Task: estimate the HSE06 hybrid DFT result for La$_{4}$PtBr$_{5}$ in #2.
Answer: calculated E$_{g}$^dir 0.42 eV and calculated fundamental gap including spin–orbit effects 0.42 eV

Task: estimate the HSE06 hybrid DFT result for Lu$_{3}$AlO$_{6}$ in #148.
Answer: calculated E$_{g}$^dir 6.31 eV

Task: estimate the HSE06 hybrid DFT result for ScHS in #109.
Answer: calculated E$_{g}$^dir 2.85 eV

Task: estimate the HSE06 hybrid DFT result for CuIn$_{5}$Se$_{8}$ in #111.
Answer: calculated E$_{g}$^dir 1.12 eV and calculated fundamental gap including spin–orbit effects 1.09 eV
As measured, CuIn5Se8 (P-42m) has a band gap of 1.32 eV (film).

Task: estimate the HSE06 hybrid DFT result for Dion–Jacobson layered perovskite CsLaTa$_{2}$O$_{7}$.
Answer: calculated E$_{g}$^dir 4.07 eV, calculated fundamental gap including spin–orbit effects 3.84 eV and calculated smallest direct gap including spin–orbit coupling (SOC) 4.02 eV

Task: estimate the HSE06 hybrid DFT result for Li$_{3}$NbO$_{4}$ in #31.
Answer: calculated E$_{g}$^dir 7.12 eV

Task: estimate the HSE06 hybrid DFT result for Mo2TeSe3 in Pm.
Answer: calculated E$_{g}$^dir 0.37 eV and calculated fundamental gap including spin–orbit effects 0.00 eV
Experiment gives Mo2TeSe3 (alloy, P63/mmc) an optical gap of 1.42 eV (1 layer, photoluminescence peak).

Task: estimate the HSE06+D3 result for BiScTe$_{3}$ in #160.
Answer: calculated E$_{g}$^dir 1.19 eV, density ρ 7.08 g/cm^3 and decomposition energy (negative if stable) 22 meV atom⁻¹